First-principles data

Q: What does PET-OMAD-S (machine-learned potential) give for Al3Cu3NbTi (P4mm)?
A: The B0 is 121 GPa.

Q: What does r²SCAN+U give for CrPbCsF6 (Imma)?
A: The energy above the ground-state hull is 9 meV/atom, the ρ_calc is 5.23 g/cc and the SOC-corrected formation energy is -2.888 eV/atom.

Q: What does r²SCAN+rVV10 give for SrAs (10-10) (P-62m) covered by SrP (10-10) (P-62m)?
A: The ideal work of separation (W_sep) is 2.02 J m⁻², the shortest nearest-neighbor distance across the interface is 3.04 angstrom and the dipole-induced potential shift at the interface is -0.229 eV.

Task: estimate the r²SCAN+rVV10 result for C14H28N2O4 (P-1).
Answer: DOS effective mass md* of the conduction band 21 mₑ, effective density of states in the conduction band at 300 K 2.4e+21 cm⁻³, energy separation to the next conduction band 2.11 eV, valence-band hole effective mass 7.9 mₑ, valence band DOS mass 13 mₑ and effective density of states for holes at T = 300 K 1.2e+21 cm⁻³

Task: estimate the HISS result for NiZnRuTa (Pmmm).
Answer: calculated VBM–CBM gap 0.00 eV

Q: What does r²SCAN give for Ag4Zr3 (I4/mmm)?
A: The 11 component of the elastic stiffness tensor in Voigt notation is 150 GPa, the 12 component of the elastic stiffness tensor in Voigt notation is 107 GPa, the 13 component of the elastic stiffness tensor in Voigt notation is 95.1 GPa, the 33 component of the elastic stiffness tensor in Voigt notation is 166 GPa, the 44 component of the elastic stiffness tensor in Voigt notation is 66.5 GPa and the 66 component of the elastic stiffness tensor in Voigt notation is 79.3 GPa.

Task: estimate the HSE result for rock-salt potassium bromide.
Answer: clamped-ion dielectric permittivity ε(∞) 2.45, refraction index 1.57, birefringence 0.000, below-gap reflectance 0.049 and clamped-ion polarisability 5.45 Å³ per formula unit
When it is measured, the electronic permittivity is 2.36 (298 K) and the refractive index is 1.537 (extrapolated to infinite wavelength).

Q: What does r²SCAN give for raspite-type lead(II) tungstate (temp. 300 K)?
A: The phonon frequency below which 50% of the heat is carried for a grain size of 100 nm is 42 cm⁻¹ and the phonon frequency below which 90% of the heat is carried for a grain size of 100 nm is 380 cm⁻¹.

Q: What does r²SCAN give for huntite-type YbAB?
A: The B0 is 205 GPa.

Q: What does r²SCAN+rVV10 give for Nb2MnS6 (C2/m)?
A: The rate of change of the band gap with pressure is 3.2 meV/GPa, the calculated dE_g/d ln V is -0.10 eV, the calculated change in the smallest direct energy gap per unit volumetric strain is 1.18 eV, the slope of ln(magnetic moment) vs. ln(volume) is 0.19 and the bulk modulus under hydrostatic loading is 32.6 GPa.

Q: What does HSEsol give for C2H8MgN2O4S2 (P21/c) (at a pressure of 4 GPa)?
A: The calculated direct gap Eg,dir is 5.236 eV.

Q: What does r²SCAN give for ZnF3 (R-3c)?
A: The average Bader volume of Zn is 7.2 Å3 and the average Bader volume of F is 13.5 Å3.

Q: What does r²SCAN give for Sc4GeTeSe2 (P2/m) (remark: metallic, and in good metals electrons carry most of the heat)?
A: The Pugh's ductility index (B/G) is 1.57, the longitudinal sound velocity is 5.32 km s⁻¹, the vt is 3.12 km s⁻¹, the average acoustic velocity is 3.46 km s⁻¹, the Debye temperature is 369 K and the theoretical minimum κL is 0.82 W/m-K.

Task: estimate the r²SCAN+rVV10 result for a substitutionally disordered alloy of MoTe0.733S1.267 (P63/mmc).
Answer: mean separation between nearest-neighbor molybdenum and sulfur atoms 2.41 angstrom and mean separation between nearest-neighbor molybdenum and tellurium atoms 2.71 angstrom

Q: What does r²SCAN give for HgPd6Pu (P4/mmm)?
A: The DOS at EF is 0.38 per eV per atom.

Task: estimate the r²SCAN result for the (10-1) surface of CrScLa2S6 (P21/c) (outermost layer S, subsurface S and S).
Answer: shift of the outer S atoms toward the vacuum, relative to the slab midplane -0.05 angstrom

Q: What does r²SCAN give for Be2Co4Ge3 (R-3m)?
A: The ρ_calc is 7.82 g/cc, the signed distance to the hull of all other phases (positive above) is 49 meV/atom, the cohesive energy Ec is 4.34 eV/atom and the DOS at EF is 0.28 per eV per atom.

Task: estimate the r²SCAN+SOC result for ZrZnSr2S5 (Cmc21) (remark: The undoped crystal's own electrons and holes change the coefficient by 10 μV/K or more up to 10¹⁸ per cm³ at 900 K, and the second set's often at heavier doping and lower temperature too. Those values hang on the gap, and on giving electrons and holes the same relaxation time. r2SCAN usually makes a gap too narrow. HSE06 gives these bands a gap of 1.73 eV).
Answer: Seebeck coefficient at zero doping and T = 600 K -386 uV/K and Seebeck coefficient at zero doping and T = 900 K -328 uV/K

Task: estimate the r²SCAN result for aluminium arsenate (AlAsO4) (I41md).
Answer: B0 233 GPa
As measured, AlAsO4 (trigonal, P3121) has a bulk modulus of 36 GPa.

Q: What does r²SCAN give for the SrVO3/AlP (110) interface?
A: The interfacial energy γ is -1.80 J m⁻².

Task: estimate the r²SCAN+rVV10 result for ordered Mg0.25Zn0.75ZrRh (I4mm).
Answer: density of states within about 0.4 eV of the Fermi energy 0.581 states/eV per atom and mixing energy relative to MgZrRh and ZnZrRh in the P4/nmm structure 0.160 meV/atom

Task: estimate the PBEsol+SOC result for AlCr2Ta2C3 (P63/mmc).
Answer: density of states within about 0.4 eV of the Fermi energy 0.515 states/eV per atom, maximum local spin moment 0.704 Bohr magnetons and maximum on-site orbital magnetic moment (absolute value) 0.003 Bohr magnetons

Q: What does PBEsol+D3 give for CdPbF6 (R-3)?
A: The frequency of the lowest Γ-point optical mode (negative values denote imaginary frequencies) is 45.78 cm⁻¹.

Task: estimate the PET-MAD-S 1.6 (machine-learned potential) result for SnPtTi6 (Pm-3).
Answer: frequency of the lowest Γ-point optical mode (negative values denote imaginary frequencies) 106.8 cm⁻¹

Task: estimate the HSE result for ScBa2SbO6 (Fm-3m).
Answer: clamped-ion dielectric permittivity ε(∞) 3.99, refraction index 2.00, birefringence 0.000, below-gap reflectance 0.111 and clamped-ion polarisability 16.6 Å³ per formula unit

Task: estimate the GGA-PBEsol result for MgInBr2Cl (P4/mmm).
Answer: ΔHf -1.29 eV/atom

Q: What does r²SCAN+U give for Y2CrTiO6 (P21/c)?
A: The B0 is 200 GPa.

Task: estimate the LDA result for full-Heusler GaCo2Fe.
Answer: net magnetization 1.26 μB/atom
In experiments on it, the net moment is 1.26 μB/atom.

Task: estimate the r²SCAN result for GaNi14Ti (P4/mmm).
Answer: μ_0M_s 0.48 T and spin polarization of the density of states at the Fermi level -74 %

Task: estimate the r²SCAN+SOC result for ZnFe2MoN (P4/mmm).
Answer: orbital moment μL of Fe for spins parallel to the c axis 0.071 Bohr magnetons and orbital moment μL of N for spins parallel to the a axis 0.000 Bohr magnetons

Task: estimate the r²SCAN result for Ga5Pt2Mg5 (C2/m).
Answer: average Bader volume of Mg 6.7 Å3, average Bader volume of Pt 29.9 Å3 and average Bader volume of Ga 24.7 Å3

Task: estimate the HSE result for ZnPdLa2As2O2 (P-4m2) (+1.6% [100] uniaxial strain).
Answer: density of states within about 0.2 eV of the Fermi energy 0.346 states/eV per atom, total energy per atom referenced to zero strain 1.614 meV/atom and stress along the uniaxial loading direction (positive for tension) 1.768 GPa